Calculated properties

PBEsol+D3(BJ) run on Al2S2Se in Imm2 finished: calculated band gap Eg = 1.13 eV
DFT-HSE06 run on In4SbAs3 in P-43m finished: calculated band gap Eg = 0.21 eV
HSE06@PBE run on CuPt-ordered Ga2PAs in R3m, No. 160, at 1.5 GPa finished: calculated band gap Eg = 1.90 eV [expt.: Ga2PAs (alloy, F-43m) at ambient pressure: band gap 2.0 eV (300 K)]
DFT-r2SCAN run on tetragonal PtRuNi6 in P4/mmm, No. 123 finished: calculated band gap Eg = 0.00 eV
GW (G0W0@r²SCAN) run on trigonal Pb3STe2 in P-3m1, No. 164 finished: calculated band gap Eg = 0.98 eV
DFT-HSE06 run on ZnInAsTe in Cc finished: calculated band gap Eg = 1.24 eV
DFT-PBEsol run on cubic CuNiAs in F-43m, No. 216 finished: calculated band gap Eg = 0.00 eV
DFT-HSE06 run on Sr2AlS8O28 in P21/c finished: calculated band gap Eg = 0.17 eV